Experiment gives Ge3U5 (P63/mcm) a volume of 23.05 Å³/atom (diffraction). According to r²SCAN, Ge$_{3}$U$_{5}$ (I4/mcm) has an atomic volume of 23.9 Å³ per atom.
At the GGA-PBEsol level, Be$_{3}$SeTe$_{3}$Zn (Pm) (under biaxial strain of +2% in the (100) plane, other dimensions fixed) shows a minimum optical phonon frequency ω$_{min}$ at the Γ point (imaginary modes negative) of 55.28 cm^-1.
According to r²SCAN+U, BaFeO$_{6}$Rh (P312) has a theoretical slope of the minimum direct gap vs. ln(V/V$_{0}$) of -1.46 eV, a normalized volume derivative of the magnetic moment, (V/M)(dM/dV) of 0.78 and an inverse volume compressibility of 91.2 GPa.
According to r²SCAN+U, Am$_{2}$MnO$_{7}$Sb (Imma) has a magnetic moment per atom of 1.45 μB per atom.